We ran r²SCAN on Zn₃CaBa (Cmcm, No. 63) and found that its mean atomic volume is 28 Å^3/atom.

We ran r2SCAN+U+rVV10 on Mg₄NiO₆H₂ (P3̄, No. 147) and found that its mean atomic volume is 9 Å^3/atom.

We ran LAK on USi3 (Pm-3m) and found that its mean atomic volume is 17 Å^3/atom. As measured, USi3 (Pm-3m) has a volume of 16.44 Å³/atom (diffraction).

When Mg4Sn4TeSSe6 (Cm) is calculated with MACE-MPA-0 (machine-learned potential), the mean atomic volume is 29 Å^3/atom.